DFT (LDA) run on AlGaN2 [P3m1] finished: calculated smallest direct gap = 3.145 eV
DFT-r2SCAN run on (210)-oriented MnP-type AsRu surface finished: surface energy = 1.19 J/m2
r²SCAN+rVV10 run on Ba2Bi3 [P4/mbm] finished: permittivity at 633 nm (ε1) = -0.80, permittivity at 633 nm (ε2) = 13
DFT-r2SCAN run on langasite-type Ga₃O₁₄Si₂Sr₃Ta finished: isochoric specific heat at 298 K = 0.447 J/(g K)
the Hubbard-I limit (on PBEsol, with multiplets scaled to measurement) run on NbNdO₆Ti [P3] finished: f ion's valence in the Hubbard-I limit = 3, energy to bring an electron from the filled bands into the f shell, in the Hubbard-I limit = 5.4 eV
r²SCAN+rVV10 run on C₃₀H₃₄Co₂N₄O₈ [P-1] finished: mean Bader basin volume (N) = 13.2 Å³, mean Bader basin volume (H) = 6.3 Å³, mean Bader basin volume (Co) = 9.5 Å³, mean Bader basin volume (C) = 9.0 Å³, mean Bader basin volume (O) = 15.3 Å³
rev-vdW-DF2 run on AsNi₂Se₂, two-dimensional crystal, bilayer, parallel stacking, Se over As finished: density of states within about 0.2 eV of the Fermi level = 0.570 states/eV per atom
r²SCAN+rVV10 run on CsAgUTe3 [Cmcm], at 300 K finished: median free path (heat carriers) = 18 nm, median speed (heat carriers) = 1.3 km/s, median lifetime (heat carriers) = 15 ps
DFT-r2SCAN run on AuIr₄La₂Sn₃ [P-4m2] finished: nearest neighbours (Ir–Sn) = 2.59 Å, nearest neighbours (Ir–Au) = 2.71 Å, nearest neighbours (La–Ir) = 3.30 Å
r²SCAN+rVV10 run on AuBiTe [P3m1] finished: reflectance (450 nm) = 80 %, reflectance (550 nm) = 81 %, reflectance (633 nm) = 82 %, reflectance (650 nm) = 82 %
r²SCAN with spin–orbit coupling run on zinc-blende HgTe, holes in the valence band (remark: The undoped crystal's own electrons and holes change the coefficient by 10 μV/K or more up to 10¹⁹ per cm³ at 300 K, up to 10¹⁹ at 600 K and up to 10²⁰ at 900 K, and the second set's often at heavier doping and lower temperature too. Those values, of which some even have their sign reversed, hang on the gap, and on giving electrons and holes the same relaxation time. r2SCAN can close a real gap. HSE06 gives these bands no gap) finished: Seebeck coefficient at 600 K (doping 1e+18 per cm³) = -33 μV/K, Seebeck coefficient at 600 K (doping 1e+19 per cm³) = 43 μV/K, Seebeck coefficient at 600 K (doping 1e+20 per cm³) = 138 μV/K, Seebeck coefficient at 600 K (doping 1e+21 per cm³) = 53 μV/K
DFT-r2SCAN run on GeNiPd [P4/nmm], -0.5% [001] uniaxial strain finished: mean transverse strain = 0.180 %
r²SCAN+rVV10 run on Ba₂OTe(001)/PrSF(001) interface finished: work of separation = 0.323 J/m², shortest distance across = 3.29 Å, interface dipole = -0.526 eV
r²SCAN+rVV10 run on Cu₂MnTe₃ [P2₁/m] finished: formation energy = -0.23 eV/atom
DFT-r2SCAN run on MoMn [Fd-3m] finished: density = 8.64 g/cm³, energy above competing phases = 112 meV/atom, cohesive energy = 4.32 eV/atom, states at Fermi level = 0.81 per eV per atom
r²SCAN+U run on O₈TiV₃ [Cc] finished: mean Bader basin volume (Ti) = 7.2 Å³, mean Bader basin volume (V) = 7.1 Å³, mean Bader basin volume (O) = 13.6 Å³
r²SCAN+rVV10 run on AgCl₆NaPt [P312] (remark: doubtful) finished: mean electron effective mass = 1.61 m_e
DFT-r2SCAN run on F₆Na₂Ti [P321] finished: hole mass (along c) = 34 m_e
HSE06 with spin–orbit coupling run on LiN₃·H₂O [P6₃/mcm], holes in the valence band finished: Seebeck coefficient at 900 K (doping 1e+18 per cm³) = 736 μV/K, Seebeck coefficient at 900 K (doping 1e+19 per cm³) = 538 μV/K, Seebeck coefficient at 900 K (doping 1e+20 per cm³) = 342 μV/K, Seebeck coefficient at 900 K (doping 1e+21 per cm³) = 160 μV/K
DFT-PBEsol run on MoPt₆Ta [P-6m2] finished: density of states within about 0.2 eV of the Fermi level = 0.548 states/eV per atom, shear modulus (Hill average) = 113.5 GPa, Young's modulus (Hill average) = 301.7 GPa, elastic constant C11 = 480.2 GPa, elastic constant C12 = 214.0 GPa, elastic constant C13 = 198.3 GPa
DFT-r2SCAN run on AuTh₂ [I4/mcm] finished: calculated band gap with spin-orbit coupling = 0.00 eV; vs lab value: band gap 0 eV (a metal, no gap)
DFT-r2SCAN run on Mg5Rh4Zn [P4/mmm] finished: permittivity at 633 nm (ε1) = -12, permittivity at 633 nm (ε2) = 15
DFT-r2SCAN run on Cs₃H₈W [I-42m] finished: sizes of spin moments (with spin-orbit coupling, W) = 0.29 μB
DFT-r2SCAN run on TeTi₂ [I4/mmm] finished: absorption of a small sphere in water (400 to 700 nm) = 11 μm²/μm³, absorption of a small sphere in water (700 to 1350 nm) = 4.6 μm²/μm³
DFT-r2SCAN run on Mg2Cd6TeSSe6 [P1] finished: formation energy = -0.90 eV/atom
MACE-MPA-0 (machine-learned potential) run on O₄PtSi [Cmmm] (remark: doubtful: the cell is unstable against strain in DFT) finished: shear modulus (Hill average) = 89.36 GPa, Young's modulus (Hill average) = 239.4 GPa, Poisson's ratio (Hill average) = 0.340, longitudinal speed of sound in a polycrystal = 6.705 km/s, transverse speed of sound in a polycrystal = 3.304 km/s, elastic Debye temperature = 517.7 K
DFT-PBEsol run on AuBi [Cmmm], on the lattice of AuIn finished: density of states within about 0.2 eV of the Fermi level = 0.381 states/eV per atom, mean Fermi velocity = 12.16 10⁵ m/s
DFT-r2SCAN run on O₂Pb₂SeSr [P2₁/m], T = 300 K finished: frequency below which heat is carried (50%) = 34 cm-1, frequency below which heat is carried (90%) = 415 cm-1
DFT-r2SCAN run on Ga₄Pt₂ScSr [Amm2] finished: elastic constant (C11) = 113 GPa, elastic constant (C12) = 100 GPa, elastic constant (C13) = 50.7 GPa, elastic constant (C22) = 178 GPa, elastic constant (C23) = 74.4 GPa, elastic constant (C33) = 125 GPa
DFT-r2SCAN run on CsO₈PdS₂ [P-1] finished: quadrupole coupling size (S) = 7.32 MHz, highest NQR line (S) = 4.14 MHz
DFT-r2SCAN run on Ba₂CuO₂Se [P4/mmm] finished: vibrational free energy (50 K) = 34 meV/atom, vibrational free energy (100 K) = 31 meV/atom, vibrational free energy (200 K) = 12 meV/atom, vibrational free energy (298 K) = -17 meV/atom, vibrational free energy (600 K) = -148 meV/atom, vibrational free energy (1000 K) = -381 meV/atom
DFT-r2SCAN run on (001)-oriented titanite-type AlCaO₅Ta surface, terminated by half a layer of CaAlO over O, from the bulk band edges finished: surface electron affinity = 2.51 eV